Computed values

SrTa8O14 (Pbam) by r2SCAN → r2SCAN phonon thermal conductivity in the a direction at 300 K from Boltzmann transport theory 4.03 W/(m·K), b-axis lattice thermal conductivity at 300 K from the Boltzmann transport equation with r2SCAN 5.34 W/(m·K), κ_ph ∥ c (300 K, BTE, r2SCAN) 6.07 W/(m·K), phonon mean free path at which the normalized cumulative κ_L reaches 0.5 (BTE with r2SCAN, T = 300 K) 58.4 nm, isotope-pure κ_ph at T = 300 K, averaged over directions (BTE, r2SCAN) 5.21 W/(m·K), proportion of heat-carrying phonon scattering due to four-phonon interactions in an r2SCAN BTE calculation at 300 K 11.8 %
BaMg2(PO4)2 (R-3, no. 148) by r2SCAN → r2SCAN phonon thermal conductivity in the a direction at 300 K from Boltzmann transport theory 5.86 W/(m·K), b-axis lattice thermal conductivity at 300 K from the Boltzmann transport equation with r2SCAN 5.86 W/(m·K), κ_ph ∥ c (300 K, BTE, r2SCAN) 2.23 W/(m·K), phonon mean free path at which the normalized cumulative κ_L reaches 0.5 (BTE with r2SCAN, T = 300 K) 10.1 nm, isotope-pure κ_ph at T = 300 K, averaged over directions (BTE, r2SCAN) 4.70 W/(m·K), proportion of heat-carrying phonon scattering due to four-phonon interactions in an r2SCAN BTE calculation at 300 K 8.5 %
cristobalite-type BAsO4 (I-4, no. 82) by r2SCAN → r2SCAN phonon thermal conductivity in the a direction at 300 K from Boltzmann transport theory 41.74 W/(m·K), b-axis lattice thermal conductivity at 300 K from the Boltzmann transport equation with r2SCAN 41.74 W/(m·K), κ_ph ∥ c (300 K, BTE, r2SCAN) 34.86 W/(m·K), phonon mean free path at which the normalized cumulative κ_L reaches 0.5 (BTE with r2SCAN, T = 300 K) 71.1 nm, isotope-pure κ_ph at T = 300 K, averaged over directions (BTE, r2SCAN) 39.55 W/(m·K), proportion of heat-carrying phonon scattering due to four-phonon interactions in an r2SCAN BTE calculation at 300 K 12.4 %
ZnGeAsP (I212121, no. 24) by r2SCAN → r2SCAN phonon thermal conductivity in the a direction at 300 K from Boltzmann transport theory 22.28 W/(m·K), b-axis lattice thermal conductivity at 300 K from the Boltzmann transport equation with r2SCAN 23.37 W/(m·K), κ_ph ∥ c (300 K, BTE, r2SCAN) 22.33 W/(m·K), phonon mean free path at which the normalized cumulative κ_L reaches 0.5 (BTE with r2SCAN, T = 300 K) 297.3 nm, isotope-pure κ_ph at T = 300 K, averaged over directions (BTE, r2SCAN) 23.60 W/(m·K), proportion of heat-carrying phonon scattering due to four-phonon interactions in an r2SCAN BTE calculation at 300 K 7.6 %
CaY2Te4 (P2/m, no. 10) by r2SCAN+rVV10 → r2SCAN phonon thermal conductivity in the a direction at 300 K from Boltzmann transport theory 3.84 W/(m·K), b-axis lattice thermal conductivity at 300 K from the Boltzmann transport equation with r2SCAN 4.71 W/(m·K), κ_ph ∥ c (300 K, BTE, r2SCAN) 2.83 W/(m·K), phonon mean free path at which the normalized cumulative κ_L reaches 0.5 (BTE with r2SCAN, T = 300 K) 25.8 nm, isotope-pure κ_ph at T = 300 K, averaged over directions (BTE, r2SCAN) 3.73 W/(m·K), proportion of heat-carrying phonon scattering due to four-phonon interactions in an r2SCAN BTE calculation at 300 K 7.0 %
α-GeSe (Pnma, no. 62) by r2SCAN+rVV10 → r2SCAN phonon thermal conductivity in the a direction at 300 K from Boltzmann transport theory 1.41 W/(m·K), b-axis lattice thermal conductivity at 300 K from the Boltzmann transport equation with r2SCAN 8.98 W/(m·K), κ_ph ∥ c (300 K, BTE, r2SCAN) 3.69 W/(m·K), phonon mean free path at which the normalized cumulative κ_L reaches 0.5 (BTE with r2SCAN, T = 300 K) 24.0 nm, isotope-pure κ_ph at T = 300 K, averaged over directions (BTE, r2SCAN) 4.93 W/(m·K), proportion of heat-carrying phonon scattering due to four-phonon interactions in an r2SCAN BTE calculation at 300 K 12.0 % [experimental value: thermal conductivity 1.8 W/(m K) (polycrystal, 300 K), thermal conductivity 1.57 W/(m K) (polycrystal, 94% dense, 300 K, laser flash)]